First-principles data

r2SCAN+rVV10 run on Li2AgReCl8 in P2/m, monoclinic finished: nearest-neighbour bond length d(Re–Cl) = 2.34 Å, nearest-neighbour bond length d(Ag–Cl) = 2.40 Å, nearest-neighbour bond length d(Li–Cl) = 2.44 Å
PBEsol run on BaCo2Ge2 (001) in I4/mmm, tetragonal, nonmagnetic calculation finished: surface energy = 0.88 J m⁻²
r2SCAN+rVV10 run on PbSnAt4 in P2/m finished: Pb 6s PDOS per atom integrated over occupied states = 2.0, occupied Pb 6s band centre relative to the VBM = -7.71 eV, Pb 6p PDOS per atom integrated over occupied states = 1.7, occupied Pb 6p band centre relative to the VBM = -3.09 eV, Sn 5s PDOS per atom integrated over occupied states = 2.0, occupied Sn 5s band centre relative to the VBM = -5.76 eV
PBEsol run on MgYCu2 in Fm-3m finished: atomic volume = 17.6 Å^3/atom
HSE06 run on Nb4WC2N3 in P-6m2, hexagonal, Bi atom occupying a W lattice site, substituted fraction x = 1/4 finished: mean density of states in a window of roughly ±0.4 eV centred on EF = 0.348 states/eV per atom
r2SCAN run on Ir3Ga2B in Pmm2, orthorhombic finished: imaginary part of the interband dielectric function at 0.5 eV = 35, imaginary part of the interband dielectric function at 0.75 eV = 24, imaginary part of the interband dielectric function at 1 eV = 25, imaginary part of the interband dielectric function at 1.25 eV = 18, imaginary part of the interband dielectric function at 1.5 eV = 16, imaginary part of the interband dielectric function at 2 eV = 15
r2SCAN run on KInAs2O7 in P-1, triclinic finished: hull distance = 0.0 meV atom⁻¹, crystal binding energy relative to isolated atoms = 4.29 eV/atom, ρ = 4.13 g cm⁻³
the study of a defect (r2SCAN, along one configuration coordinate) run on Hf(CN2)2 in Pbcn, Sc on Hf's site finished: defect luminescence FWHM at room temperature = 0.56 eV, defect electron-phonon coupling strength (Huang-Rhys S) = 8.9
r2SCAN run on Mn2Fe(CN)6 (10-10) in P-31m, trigonal, terminated by 2 N over Mn finished: outward shift δz of outer N atoms with respect to mid-slab = -0.08 Å
HSE06 run on ZrS2Br2 in C2/m, monoclinic finished: calculated direct gap Eg^dir = 2.34 eV, calculated Eg^SOC = 2.33 eV
r2SCAN run on Ba2MgPd4Sb3 in P-4m2, tetragonal finished: wavelength of the dip in reflectivity = 490 nm, reflectance at the dip = 31 %
MACE-MPA-0 (machine-learned potential) run on Zr3Nb2WN6 in P3m1, trigonal finished: elastic modulus C44 = 129.6 GPa, νH = 0.281, vL (polycrystal) = 7.197 km s⁻¹, polycrystalline shear wave velocity = 3.972 km s⁻¹, Debye characteristic temperature from elastic data = 585.5 K
r2SCAN run on SrRhV2O8 in P-3m1 finished: mean local plus induced spin moment per Rh atom = 1 Bohr magnetons
r2SCAN with spin–orbit coupling run on Ca2Si5N8 in Cc, monoclinic, n-type carriers finished: S at carrier concentration 1e+18 cm⁻³ and T = 300 K = -422 μV K⁻¹, S at carrier concentration 1e+19 cm⁻³ and T = 300 K = -230 μV K⁻¹, S at carrier concentration 1e+20 cm⁻³ and T = 300 K = -79 μV K⁻¹, S at carrier concentration 1e+21 cm⁻³ and T = 300 K = -14 μV K⁻¹
r2SCAN+rVV10 run on KHgCl3 in C2/m, monoclinic finished: effective mass of electrons at an angle of 7° to [10−1] = 0.43 m_e, b-axis electron effective mass = 0.59 m_e, effective mass of electrons at an angle of 24° to the normal of the ab plane = 0.74 m_e
r2SCAN+rVV10 run on cubic GeTe in Fm-3m, cubic finished: hull distance = 49 meV atom⁻¹, crystal binding energy relative to isolated atoms = 3.30 eV/atom, ρ = 6.33 g cm⁻³, heat of formation with spin-orbit effects included = -0.011 eV/atom; vs experiment: density = 6.14 g/cm³ (halite); GeTe (R3m): cohesive energy = 589 kJ/mol (heats of formation), formation enthalpy = -33.4 kJ/mol, or -0.173 eV/atom (298 K)
r2SCAN run on Sn4SiCGe4 in P1, triclinic, 1 GPa finished: lattice parameter a = 5.759 Å, unit-cell parameter b = 6.957 Å, c-axis lattice parameter = 7.033 Å, ρ = 5.671 g cm⁻³, ⟨dNN⟩ = 2.296 Å, shortest C nearest-neighbour distance = 1.893 Å
r2SCAN run on YRhH6 in R-3m, rhombohedral finished: effective mass of holes in the a–b plane = 0.34 m_e, hole effective mass along the c axis = 0.24 m_e
PET-OMat-S (machine-learned potential) run on Ca2AuGa in Fm-3m finished: softest optical mode frequency at q = 0 (negative if unstable) = 63.74 cm⁻¹
HSE06+D3 run on rhombohedral Sb2Te3 finished: B0 = 43 GPa; vs experiment: bulk modulus = 40 GPa (equation of state with B' = 4.0)
r2SCAN run on baddeleyite-type HfO2, Sr-C pair (Sr_{Hf}–C_{O}) finished: lowest energy found at a separation of 4.6 Å relative to the nearest-neighbor pair (charge state -4) = -0.90 eV, lowest energy found at a separation of 4.92 Å relative to the nearest-neighbor pair (charge state -4) = -1.10 eV
LAK run on rock-salt ZrN in Fm-3m, -2.4% biaxial strain in the (111) plane finished: atomic volume = 12.1 Å^3/atom; vs experiment: unstrained ZrN (Fm-3m): volume = 11.99 Å³/atom (diffraction)
r2SCAN0 run on LuZnPO in R-3m, rhombohedral, -2.4% strain along [1-100], no Poisson relaxation finished: calculated band gap Eg = 2.45 eV
r2SCAN+rVV10 run on SnNbS2 in P63/mmc finished: B0 = 82 GPa